Reported measurements

Q: What unit cell volume has been measured for C6H4O2SCl2 (P21/c, 60 atoms per cell, 298 K, diffraction)?
A: 807.5 Å³, or 13.46 Å³ per atom.

Task: give the experimental result for Cd(OH)2 (C6, P-3m1, 5 atoms per cell).
Answer: unit cell volume 49.82 Å³, or 9.96 Å³ per atom

Task: give the experimental result for ErS (NaCl type, Fm-3m, Z = 4, 298 K).
Answer: unit cell volume 159.4 Å³, or 19.92 Å³ per atom

Task: give the experimental result for CeSi2 (I41/amd, 12 atoms per cell).
Answer: unit cell volume 244.4 Å³, or 20.37 Å³ per atom

Q: What unit cell volume has been measured for NiMn2O4 (spinel, Fd-3m, 56 atoms per cell)?
A: 593.3 Å³, or 10.59 Å³ per atom.

Q: What unit cell volume has been measured for MgCO3 (R-3c, hexagonal axes, 30 atoms per cell, diffraction)?
A: 279.3 Å³, or 9.31 Å³ per atom.

Task: give the experimental result for MgCu3H6Cl2O6 (P-3m1, 18 atoms per cell, 293 K, diffraction).
Answer: unit cell volume 195.9 Å³, or 10.88 Å³ per atom

Task: give the experimental result for BaPSe3 (P21/c, Z = 4, diffraction).
Answer: unit cell volume 573.6 Å³, or 28.68 Å³ per atom

Task: give the experimental result for HgIn2Se4 (defect chalcopyrite, I-4, 14 atoms per cell, 298 K).
Answer: unit cell volume 392 Å³, or 28.00 Å³ per atom

Q: What unit cell volume has been measured for LiAuS (Fddd, Z = 16, 153 K, diffraction)?
A: 897 Å³, or 18.69 Å³ per atom.

Q: What unit cell volume has been measured for Pr3MnBi5 (P63/mcm, 18 atoms per cell, 193 K, diffraction)?
A: 511.7 Å³, or 28.43 Å³ per atom.

Q: What unit cell volume has been measured for C11H7N2O2 (P-1, Z = 2, 133 K, diffraction)?
A: 464.9 Å³, or 10.57 Å³ per atom.

Q: What unit cell volume has been measured for Mg3Ca(CO3)4 (huntite, R32, hexagonal axes, 60 atoms per cell)?
A: 611.9 Å³, or 10.20 Å³ per atom.

Q: What unit cell volume has been measured for YbFe2O4 (R-3m, hexagonal axes, 21 atoms per cell, 298 K, powder x-ray diffraction)?
A: 258.3 Å³, or 12.30 Å³ per atom.

Task: give the experimental result for Ca2Nb2O7 (Pna21, Z = 8, diffraction).
Answer: unit cell volume 1119 Å³, or 12.72 Å³ per atom

Q: What unit cell volume has been measured for Cr3Ir (A15, Pm-3n, 8 atoms per cell)?
A: 101.7 Å³, or 12.71 Å³ per atom.

Q: What unit cell volume has been measured for TbCoO3 (orthorhombic perovskite Pbnm, Pnma, Z = 4, 5.5 K, Pbnm setting, powder neutron diffraction)?
A: 207.7 Å³, or 10.38 Å³ per atom.

Q: What unit cell volume has been measured for PdBiSe (padmaite, P213, 12 atoms per cell)?
A: 268.1 Å³, or 22.34 Å³ per atom.

Task: give the experimental result for Ta (β, P42/mnm, 30 atoms per cell).
Answer: unit cell volume 552.1 Å³, or 18.40 Å³ per atom

Task: give the experimental result for EuTe (Fm-3m, Z = 4, 298.15 K).
Answer: unit cell volume 287.3 Å³, or 35.91 Å³ per atom

Q: What unit cell volume has been measured for RbTcO4 (I41/a, Z = 4)?
A: 449.6 Å³, or 18.73 Å³ per atom.

Task: give the experimental result for LiBi (α, tetragonal, P4/mmm, 2 atoms per cell).
Answer: unit cell volume 47.98 Å³, or 23.99 Å³ per atom

Q: What unit cell volume has been measured for CuCe3SiS7 (hexagonal, P63, Z = 2, single crystal)?
A: 521.5 Å³, or 21.73 Å³ per atom.

Q: What unit cell volume has been measured for Gd3Sc2Ga3O12 (garnet, Ia-3d, 160 atoms per cell, powder X-ray diffraction)?
A: 1979 Å³, or 12.37 Å³ per atom.

Task: give the experimental result for EuZn2Sb2 (trigonal CaAl2Si2 type, P-3m1, 5 atoms per cell, 173 K, single crystal x-ray diffraction).
Answer: unit cell volume 132.3 Å³, or 26.46 Å³ per atom

Task: give the experimental result for Yb5Rh4Ge10 (Sc5Co4Si10 type, P4/mbm, Z = 2).
Answer: unit cell volume 703.1 Å³, or 18.50 Å³ per atom

Q: What unit cell volume has been measured for Sr (fcc, Fm-3m, 4 atoms per cell, 298 K)?
A: 223.6 Å³, or 55.91 Å³ per atom.

Q: What unit cell volume has been measured for Co2NbAl (Fm-3m, Z = 4)?
A: 209.1 Å³, or 13.07 Å³ per atom.

Task: give the experimental result for Pt3Sn (cP4, Pm-3m, Z = 1).
Answer: unit cell volume 63.52 Å³, or 15.88 Å³ per atom

Task: give the experimental result for Rb2TbO3 (Cmc21, Z = 4, diffraction).
Answer: unit cell volume 491.7 Å³, or 20.49 Å³ per atom

Task: give the experimental result for Rb4P21I (Cmcm, Z = 4, diffraction).
Answer: unit cell volume 2838 Å³, or 27.29 Å³ per atom

Q: What unit cell volume has been measured for VH2 (Fm-3m, 12 atoms per cell, diffraction)?
A: 77.91 Å³, or 6.49 Å³ per atom.